DFT results

cubic MgAg₂Zn in Fm-3m
functional: r2SCAN
volume: 16.6 Å³/atom
experiment: volume = 16.78 Å³/atom (diffraction)

orthorhombic KCuTiSe₃ in Cmcm
functional: r2SCAN
energy of formation: -1.13 eV/atom

triclinic MgAg₅Au₄ in P-1
functional: r2SCAN
energy of formation: -0.17 eV/atom

rhombohedral Na₃Sc₃TeS₈ in R-3m
functional: r2SCAN
energy above hull: 13 meV/atom
cohesive energy: 4.35 eV/atom
density: 2.99 g/cm³
formation energy with spin-orbit coupling: -1.598 eV/atom

CaPd2GeAs in Fmm2
functional: PET-MAD-S 1.6 (machine-learned potential)
volume: 18.8 Å³/atom

triclinic Cu₂MgMn₄(PO₄)₆ in P1
functional: r2SCAN+U
effective density of valence states at 300 K: 2.3e+20 per cm³
distance to the next valence band of its spin: 0.04 eV
distance to the valence top of the other spin: 0.35 eV

Sr4Mn3O10 in Cmce
functional: r2SCAN+U
hole mass (along a): 9.3 m_e
hole mass (along c): 28 m_e

tetragonal Sr₂Al₇Sn in P-4m2
functional: r2SCAN
calculated band gap with spin-orbit coupling: 0.00 eV

CaSbS2I in C2/m
functional: r2SCAN+rVV10
field gradient Vzz (Sb): -23.3 ×10²¹ V/m²
field gradient's asymmetry (Sb): 0.07
quadrupole coupling size (Sb): 306 MHz
highest NQR line (Sb): 91.7 MHz
field gradient Vzz (I): 12.6 ×10²¹ V/m²
field gradient's asymmetry (I): 0.25

monoclinic CoMn₂Ti₂S₈ in C2/m, at 600 K
functional: r2SCAN
remark: metallic, and in good metals electrons carry most of the heat; the lattice part leaves out scattering by electrons, so may be too high
lattice thermal conductivity (a): 0.99 W/(m K)
lattice thermal conductivity (b): 2.1 W/(m K)
lattice thermal conductivity (c): 1.2 W/(m K)

orthorhombic YbBr₂ in Pbcn
functional: r2SCAN
energy of formation: -2.18 eV/atom

rock salt-structured NaCl(001)/Zr(0001) interface
functional: r2SCAN+rVV10
remark: this method failed a lab check: a work of adhesion's change between two substrates
work of separation: 0.58 J/m²
work of adhesion (at most twice the metal's surface energy): 0.58 J/m²
contact angle: 135 degrees

monoclinic Sr₂Co₂O₅ in Pm
functional: HSE06
sizes of the largest moments within atomic spheres (Co): 3.03 μB
sizes of the largest moments within atomic spheres (O): 0.39 μB
experiment: SrCoO2.5 (Ima2): ordered moment = 3.12 μB (for Co, give or take 0.13, the larger of two, on the octahedral site, at 10 K, by neutron diffraction, on a powder)

P4/nmm SrHCl(001) on P4₂/mnm SnO₂(110)
functional: r2SCAN+rVV10
work of separation: 0.612 J/m²
shortest distance across: 2.57 Å
interface dipole: -0.553 eV

orthorhombic Ti₂Cu₃Al₃ in Pmmm
functional: r2SCAN
interband ε2 (0.5 eV): 77
interband ε2 (0.75 eV): 44
interband ε2 (1 eV): 32
interband ε2 (1.25 eV): 21
interband ε2 (1.5 eV): 17
interband ε2 (2 eV): 13

cubic Fe₂AlGe in Pm-3m
functional: r2SCAN
states at the Fermi level per eV per atom of its element (Fe 3d): 0.61
states at the Fermi level per eV per atom of its element (Al 3p): 0.073
states at the Fermi level per eV per atom of its element (Ge 4s): 0.006
states at the Fermi level per eV per atom of its element (Ge 4p): 0.067